First-principles data

- orthorhombic BeCdS2 (space group Pna21), H at an interstitial site: r²SCAN with HSE06 band edges (+/-) defect level above the top of the valence band 2.20 eV, (+/-) defect level below the bottom of the conduction band 1.40 eV
- tetragonal Ti2Ca2BaO7 (space group I4/mmm): DFT-HSE06 calculated band gap Eg 3.28 eV
- K3Ta(O2)4 (space group I-42m): DFT-r2SCAN maximum longitudinal piezoelectric modulus e 0.38 C/m², piezoelectric coefficient d33 maximized over crystal orientation 12.1 pC/N, hydrostatic charge coefficient dh (absolute value) 0.0 pC/N, effective g33 along the optimum direction 136 mV m/N, maximum piezoelectric coupling k² for the thickness mode 2.8 %, highest e31,f under substrate clamping 0.84 C/m²
- MnPd4Ag (space group P4/mmm), double counting: fixed, bands: r2scan, kelvin: 600: r²SCAN+DMFT at 600 K with a fixed double counting, paramagnetic DMFT gap in the paramagnetic phase 0.0 eV, maximum persistent local moment μ_loc (one Cartesian component, paramagnetic DMFT) 4.10 μ_B, maximum DMFT instantaneous local moment √⟨m_z²⟩ 4.19 μ_B
- N (space group P63/mmc), at 1 GPa: rVV10 (remark: without LO-TO splitting) top zone-centre optical mode 2418 cm-1; vs measured: N2 (Pa-3) at ambient pressure: highest zone-centre phonon 2328 cm⁻¹ (Raman)
- cubic V4SiTe8 (space group F-43m): DFT-HSE06 calculated band gap Eg 0.00 eV
- BiSe2 (space group C2/m), interstitial H: r²SCAN+rVV10 with HSE06 band edges (+/-) defect level above the top of the valence band 0.57 eV, (+/-) defect level below the bottom of the conduction band 0.46 eV
- walstromite (Ca2BaSi3O9), H at an interstitial site, optimal growth conditions for forming the defect: r²SCAN with HSE06 band edges ΔEf(q = +1) with the Fermi energy at the VBM -1.80 eV, ΔEf(q = -1) with the Fermi energy at the VBM 6.57 eV
- monoclinic RhBa6P2 (space group C2/m): r²SCAN+rVV10 Ba 5p orbital occupancy per atom 6.0, centre of gravity of the occupied Ba 5p states with respect to the Fermi energy -14.05 eV, Rh 4d orbital occupancy per atom 9.1, centre of gravity of the occupied Rh 4d states with respect to the Fermi energy -1.77 eV, P 3p orbital occupancy per atom 5.0, centre of gravity of the occupied P 3p states with respect to the Fermi energy -1.82 eV
- interface of Zn0.875Mg0.125Se0.9375Te0.0625 with AlP1−xSbx (x = 0.1875) on a (110) GaAs substrate: HSE06+SOC (remark: this method failed a lab check: barrier for electrons) barrier height for electrons going from Zn0.875Mg0.125Se0.9375Te0.0625 to AlP0.8125Sb0.1875 -0.085 eV
- L10 GaTi: DFT-r2SCAN imaginary part of the interband dielectric function at 0.5 eV 21, imaginary part of the interband dielectric function at 0.75 eV 19, imaginary part of the interband dielectric function at 1 eV 16, imaginary part of the interband dielectric function at 1.25 eV 22, imaginary part of the interband dielectric function at 1.5 eV 20, imaginary part of the interband dielectric function at 2 eV 17
- orthorhombic BiLa3O7 (space group Cmcm), electrons: r²SCAN+SOC thermoelectric power at 300 K and a carrier density of 1e+18 cm⁻³ -471 uV/K, thermoelectric power at 300 K and a carrier density of 1e+19 cm⁻³ -276 uV/K, thermoelectric power at 300 K and a carrier density of 1e+20 cm⁻³ -109 uV/K, thermoelectric power at 300 K and a carrier density of 1e+21 cm⁻³ -31 uV/K
- monoclinic TlBeBr3 (space group C2/m): DFT-HSE06 V/N 32.2 Å³/atom
- orthorhombic Pt2BaGe (space group Pmmn): DFT-r2SCAN density of states at the Fermi level with spin-orbit coupling 0.35 per eV per atom
- HgTcF6 (space group C2/m): r²SCAN+rVV10 V/N 13.6 Å³/atom
- tetragonal CdAg2SiS4 (space group I-42m): ensemble Monte Carlo (on r²SCAN's valleys corrected by HSE06) electron velocity roll-off from the peak field Ep to 2E_p 27 %, peak drift velocity vp of electrons 1.76 10⁷ cm/s, field required for 90% of maximum electron velocity 53 kV/cm, μe along the field (Monte Carlo) 370 cm² V⁻¹ s⁻¹, field strength at which the electron drift velocity vd peaks 69 kV/cm, electron ⟨E⟩ at 100 kV/cm 0.636 eV
- AgZn4Al (space group C2/c): DFT-r2SCAN Ag 4d orbital occupancy per atom 9.8, centre of gravity of the occupied Ag 4d states with respect to the Fermi energy -5.81 eV, Zn 3d orbital occupancy per atom 10, centre of gravity of the occupied Zn 3d states with respect to the Fermi energy -7.91 eV, Al 3p orbital occupancy per atom 3.3, centre of gravity of the occupied Al 3p states with respect to the Fermi energy -3.90 eV
- a-Ga0.6Al0.4O1.5/3C-SiC: r²SCAN with hybrid band edges (remark: a learned potential made the glass; this method failed its lab check) conduction band offset (Ga0.6Al0.4O1.5 relative to 3C-SiC) 0.498 eV, valence band offset (hole barrier) 2.665 eV
- monoclinic PtY2Se5 (space group P21/m): r²SCAN+rVV10 calculated minimum direct band gap 0.46 eV
- tetragonal Al5Cu4Rh (space group P4/mmm): DFT-HSE06 calculated band gap Eg 0.00 eV
- InAuSb (space group F-43m): DFT-r2SCAN crystal density 9.494 g/cc, average nearest-neighbor distance 2.909 Å, unit-cell parameter a 6.719 Å, ⟨dNN⟩ (Au site, 8-fold coordination) 2.909 Å
- C5H9Cl4FeN2 (space group P21): r²SCAN+rVV10 magnetic moment 0.00 μB/atom
- NbAlB4 (space group P6/mmm): DFT-r2SCAN Nb 4d orbital occupancy per atom 4.0, centre of gravity of the occupied Nb 4d states with respect to the Fermi energy -3.93 eV, Al 3p orbital occupancy per atom 1.4, centre of gravity of the occupied Al 3p states with respect to the Fermi energy -8.78 eV, B 2p orbital occupancy per atom 2.6, centre of gravity of the occupied B 2p states with respect to the Fermi energy -5.89 eV
- orthorhombic Ga3Ir2Y (space group Cmcm): DFT-r2SCAN N_4d(EF) of Y in states/(eV·Y atom) 0.40, N_5d(EF) of Ir in states/(eV·Ir atom) 0.38, N_4s(EF) of Ga in states/(eV·Ga atom) 0.032, N_4p(EF) of Ga in states/(eV·Ga atom) 0.20